With r²SCAN, we obtain for the (100) surface of Mg4InSn5 in P4/mmm (ending in Mg4In over 5 Sn) a workfunction of 3.6 eV. Calculations on NaAlPo2 in I4/mcm, no. 140 with r2SCAN+D3(BJ)-ATM yield a calculated bandgap of 1.3 eV. Calculations on BiPd2ZrS6 in Pm, no. 6 with r2SCAN+rVV10 yield a density ρ of 5.37 g/cm³, a formation energy ΔEcp relative to the most competing phases of 72 meV per atom and a cohesive energy Ec of 4.37 eV per atom. Calculations on Ag4LiI5 in R-3m, no. 166 with PET-OMat-S (machine-learned potential) yield a lowest optical phonon frequency at Γ (imaginary shown as negative) of 10.05 cm⁻¹. With r2SCAN+rVV10, we obtain for cubic TaN(100) on top of tetragonal MnAl(001) a work of separation of 2.46 J m⁻², a shortest film–substrate distance of 2.03 Å and a Φ(TaN) − Φ(MnAl) of -0.84 eV. Calculations on BiInN2 in Pnma, no. 62 with r2SCAN+rVV10 yield a V/N of 17 Å³ per atom. Calculations on ErBi2O4Br in P4/mmm with r²SCAN yield a Bader partial charge averaged over Er sites of 2.26 e, a Bader partial charge averaged over Bi sites of 1.87 e, a Bader partial charge averaged over O sites of -1.32 e and a Bader partial charge averaged over Br sites of -0.72 e. With revPBE+D3, we obtain for nickel(II) niobate in Pbcn, no. 60 (remark: D3 may have made this false) a lattice parameter along the a axis of 14.010 Å, a cell length b of 5.705 Å and a c of 5.024 Å. In experiments on NiNb2O6 (Pbcn), a = 14.022, b = 5.675, c = 5.015 Å (diffraction, on the paper's own axes).